DFT results

When the holmium silver telluride HoAgTe2 (P-421m) is calculated with r²SCAN+rVV10, the shear modulus of elasticity is 24.2 GPa, the Young's modulus is 62.3 GPa, the Poisson's ratio is 0.29, the mass density is 7.62 g/cm3, the B is 49.1 GPa and the universal anisotropy factor A_U is 0.77. In the lab, HoAgTe2 (tetragonal, AgGdTe2 type) shows a density of 7.6 g/cm³ (X-ray).

When TaPt4Zn3 (P4/mmm) is calculated with r2SCAN, the shear modulus of elasticity is 83.0 GPa, the Young's modulus is 220 GPa, the Poisson's ratio is 0.32, the mass density is 16.4 g/cm3, the B is 207 GPa and the universal anisotropy factor A_U is 0.49.

When HfTi2MnCo8 (R3m) is calculated with r2SCAN, the shear modulus of elasticity is 70 GPa and the Young's modulus is 185 GPa.

When Cd3PCl3 (Pm) is calculated with r2SCAN, the shear modulus of elasticity is 6 GPa and the Young's modulus is 17 GPa.

We ran r²SCAN+U on Mn6O7F5 (Cm) and found that its shear modulus of elasticity is 59.5 GPa, its Young's modulus is 154 GPa, its Poisson's ratio is 0.29, its mass density is 4.51 g/cm3, its B is 100 GPa and its universal anisotropy factor A_U is 4.2.

We ran r2SCAN on Mn5GeB2 (I4/mcm) and found that its shear modulus of elasticity is 111 GPa and its Young's modulus is 257 GPa.

We ran r²SCAN+rVV10 on Ba2PtAuN (P4/mmm) and found that its shear modulus of elasticity is 31.0 GPa, its Young's modulus is 81.0 GPa, its Poisson's ratio is 0.31, its mass density is 9.07 g/cm3, its B is 63.6 GPa and its universal anisotropy factor A_U is 1.8.

We ran r2SCAN on NaCaNb3W3O18 (P-3m1) and found that its shear modulus of elasticity is 87.8 GPa and its Young's modulus is 190 GPa.

We ran r2SCAN on LaAgAl3 intermetallic (I-4m2) and found that its shear modulus of elasticity is 47.8 GPa, its Young's modulus is 119 GPa, its Poisson's ratio is 0.25, its mass density is 5.15 g/cm3, its B is 78.5 GPa and its universal anisotropy factor A_U is 0.20.

We ran r2SCAN on YGe2 (Cm) and found that its shear modulus of elasticity is 44.4 GPa, its Young's modulus is 111 GPa, its Poisson's ratio is 0.25, its mass density is 5.96 g/cm3, its B is 72.7 GPa and its universal anisotropy factor A_U is 0.72.

We ran r2SCAN on Sc4RhIr2Ga intermetallic (R-3m) and found that its shear modulus of elasticity is 60.5 GPa, its Young's modulus is 159 GPa, its Poisson's ratio is 0.32, its mass density is 8.96 g/cm3, its B is 145 GPa and its universal anisotropy factor A_U is 0.30.

We ran r2SCAN on CrMnNi6 intermetallic (P4/mmm) and found that its shear modulus of elasticity is 105 GPa, its Young's modulus is 266 GPa, its Poisson's ratio is 0.27, its mass density is 8.62 g/cm3, its B is 195 GPa and its universal anisotropy factor A_U is 0.86.

When merenskyite (palladium ditelluride) is calculated with r²SCAN+rVV10, the shear modulus of elasticity is 26.6 GPa, the Young's modulus is 70.0 GPa, the Poisson's ratio is 0.32, the mass density is 8.18 g/cm3, the B is 60.4 GPa and the universal anisotropy factor A_U is 0.97. Measurements on PdTe2 (P-3m1) find a density of 8.29 g/cm³ (CdI2 type, polycrystal) and a bulk modulus of 62.9 GPa (trigonal layered CdI2-type, powder, 300 K, high-pressure XRD).

When the cerium iron oxide Ce2FeO5 (Pnma) is calculated with r2SCAN, the shear modulus of elasticity is 55 GPa and the Young's modulus is 147 GPa.

When YB3O6 (Ibam) is calculated with r2SCAN, the shear modulus of elasticity is 61.3 GPa, the Young's modulus is 162 GPa, the Poisson's ratio is 0.32, the mass density is 3.69 g/cm3, the B is 147 GPa and the universal anisotropy factor A_U is 2.0.

When the scandium tungsten oxide Sc2WO6 (P321) is calculated with r2SCAN, the shear modulus of elasticity is 74.5 GPa, the Young's modulus is 195 GPa, the Poisson's ratio is 0.31, the mass density is 5.84 g/cm3, the B is 171 GPa and the universal anisotropy factor A_U is 0.18.